First-principles data

## Li3PuS3 (R-3)
DFT-HSE06 results
calculated minimum vertical gap between the valence and conduction bands: 2.45 eV

## KLaO3Pd (C2/m), temp. 300 K
DFT-r2SCAN results
median v_g (heat carriers, highest-κ direction): 2.5 km/s
median lifetime of heat-carrying phonons along the direction of highest thermal conductivity: 7.5 ps

## YSc5As6 (C2/m)
DFT-r2SCAN results
Y 4d contribution to N(E_F) in states per eV per Y atom: 0.12
Sc 3d contribution to N(E_F) in states per eV per Sc atom: 0.12
As 4s contribution to N(E_F) in states per eV per As atom: 0.00
As 4p contribution to N(E_F) in states per eV per As atom: 0.074

## Ag2MgZn6 (Immm)
DFT-r2SCAN results
unscreened free-electron (Drude) plasma energy: 7.66 eV
smallest principal Drude plasma energy ħω_p: 7.51 eV
lowest plasmon energy: 11.36 eV
−ε_1/ε_2 at 633 nm: 0.77
solar-weighted absorptance of an optically thick sample: 21 %
visible light transmittance of a 10 nm film: 17 %

## Cl2Cu5PS4 (Amm2)
DFT-r2SCAN results
r2SCAN-calculated gap in the absence of spin-orbit effects: 1.60 eV

## Al3As2B2Sb3 (R3m)
M05 results
remark: doubtful: the k-mesh, or the interpolation on it, may be too coarse
calculated energy band gap: 0.79 eV

## Co3Mn (Fm-3m)
DFT-r2SCAN results
crystal density: 8.36 g/cm³
E_hull (compound itself excluded from the hull): 18 meV atom⁻¹
cohesive energy (E_coh): 4.45 eV atom⁻¹
total DOS at the Fermi energy: 0.65 per eV per atom

## In0.0625Al0.9375Sb/In0.5625Ga0.4375As0.1875Sb0.8125 heterostructure on GaSb(001)
HSE06 + SOC results
conduction band discontinuity ΔE_c (positive if higher in the second layer): -0.797 eV
valence band discontinuity ΔE_v (positive if higher in the first layer): -0.392 eV
calculated E_g(first layer): 1.402 eV
calculated E_g(second layer): 0.213 eV

## Ir2PdS4 (Pnma)
DFT-r2SCAN results
b-axis hole mass m_h,b: 1.7 m₀
effective mass of holes in the c direction: 2.5 m₀
hole effective mass along the a axis: 2.9 m₀

## C2Hf2Nb (R-3m)
DFT-r2SCAN results
ρ × λ parallel to the c axis: 13.18 10⁻¹⁶ Ω m²

## Na2GaPaS5 (Cmc21)
r2SCAN+rVV10 results
E_hull: 81 meV atom⁻¹
cohesive energy (E_coh): 4.44 eV atom⁻¹
crystal density: 3.96 g/cm³
formation energy with SOC: -1.392 eV atom⁻¹

## Rb2TiCl2F4 (C2/m)
DFT-r2SCAN results
calculated energy band gap: 3.71 eV

## Ag2GeHgSTe3 (Cm)
r2SCAN+rVV10 results
c_V(298 K): 0.212 J/(g K)

## Cs2O9V4 (P4_2/m)
r2SCAN+U results
5p orbital population per Cs atom (occupied states): 6.0
mean energy of the filled cesium 5p states measured from the valence band edge: -7.99 eV
3d orbital population per V atom (occupied states): 3.0
mean energy of the filled vanadium 3d states measured from the valence band edge: -3.41 eV
2p orbital population per O atom (occupied states): 4.9
mean energy of the filled oxygen 2p states measured from the valence band edge: -3.88 eV

## Ti6Al2O, (0001) film, about 9 Å thick (on the ordered crystal's own axes), with Hf for the outermost Ti
DFT-PBEsol results
mean nearest-neighbor separation: 2.269 Å
geometric thickness (center to center of the outermost atoms): 7.308 Å
distance from a substituent to the closest unsubstituted atom of the slab: 2.181 Å

## Ge5La8S (I-4)
DFT-r2SCAN results
mean Bader charge on lanthanum atoms: 1.36 e
mean Bader charge on germanium atoms: -1.87 e
mean Bader charge on sulfur atoms: -1.49 e

## O28Ta5Y11 (Pm)
DFT-r2SCAN results
elastic stiffness constant C11: 264 GPa
elastic stiffness constant C12: 125 GPa
elastic stiffness constant C13: 101 GPa
elastic stiffness constant C22: 315 GPa
elastic stiffness constant C23: 115 GPa
elastic stiffness constant C33: 321 GPa

## rock-salt HfC (Fm-3m), neutral N interstitial, 54-atom cell
vdW-DF-cx results
near-Fermi-level density of states (DOS, window half-width ≈ 0.4 eV): 0.177 states/eV per atom

## Ag8GaZn4 (C2/m)
DFT-r2SCAN results
4p orbital population per Ga atom (occupied states): 3.0
band center ε_4p − E_F of occupied Ga states: -3.36 eV

## CoCuSn2 (P-3m1)
DFT-r2SCAN results
near-Fermi-level density of states (DOS, window half-width ≈ 0.4 eV): 0.607 states/eV per atom
maximum zone-centre vibrational frequency of the computational cell: 245.1 cm-1

## Cu2MoCl6 (R3), sheet, 1 layer
r2SCAN+D3(BJ) results
vacuum work function: 6.00 eV

## Sc6Al2ON (Fm-3m)
DFT-r2SCAN results
real permittivity ε′ at 633 nm: 6.0
imaginary part of the dielectric function at 633 nm: 28

## AgF6V (P4_2/mcm)
DFT-r2SCAN results
first-neighbor distance r(V–F): 1.79 Å
first-neighbor distance r(Ag–F): 2.35 Å

## Br6CeKPb (P-31c)
r2SCAN+U results
mean Bader charge on potassium atoms: 0.87 e
mean Bader charge on lead atoms: 1.22 e
mean Bader charge on cerium atoms: 2.00 e
mean Bader charge on bromine atoms: -0.68 e

## Fe2Ir4MgSc (P4/mmm), (113) slab
DFT-r2SCAN results
E_surf: 2.32 J m-2

## 4Hb-TaS2 (P63/mmc), -3% uniaxial strain along [1-100]
r2SCAN+D3(BJ) results
mean atomic volume: 18.9 A^3/atom
experiment: unstrained TaS2 (Fmm2): volume = 35.06 Å³/atom (diffraction)

## C16H13ClO3S (P-1)
r2SCAN+rVV10 results
magnitude of e²qQ/h at the Cl site: 69.3 MHz
highest nuclear quadrupole resonance frequency of chlorine: 34.7 MHz

## HgMgS2 (C2/m), lattice parameters set to MgHgSe2 values
WC results
calculated energy band gap: 1.40 eV

## CrH6K3O6 (R-3c)
r2SCAN+U results
H-site V_zz: 4.60 ×10²¹ V/m²
(V_xx − V_yy)/V_zz at the H site: 0.02
magnitude of e²qQ/h at the H site: 0.318 MHz
highest nuclear quadrupole resonance frequency of hydrogen: 0.240 MHz

## C2InNb4Sb (P-6m2)
DFT-r2SCAN results
unscreened free-electron (Drude) plasma energy: 3.98 eV
smallest principal Drude plasma energy ħω_p: 2.19 eV
lowest plasmon energy: 17.92 eV
solar-weighted absorptance of an optically thick sample: 43 %
visible light transmittance of a 10 nm film: 23 %
width of the energy range where the principal components of Re ε differ in sign: 0.10 eV

## AgAlCd2S4 (I-42m), electrons as charge carriers
r2SCAN + SOC results
Seebeck coefficient at 300 K and a carrier concentration of 1e+18 cm⁻³: -293 uV/K
Seebeck coefficient at 300 K and a carrier concentration of 1e+19 cm⁻³: -121 uV/K
Seebeck coefficient at 300 K and a carrier concentration of 1e+20 cm⁻³: -32 uV/K

## Ca4As2BrI (R-3m)
DFT-PBEsol results
lowest optical-branch frequency at the BZ center (negative for an imaginary mode): 44.12 cm-1
mean high-frequency relative permittivity: 6.408
long-wavelength index of refraction (isotropic average): 2.531
extraordinary minus ordinary refractive index: -0.167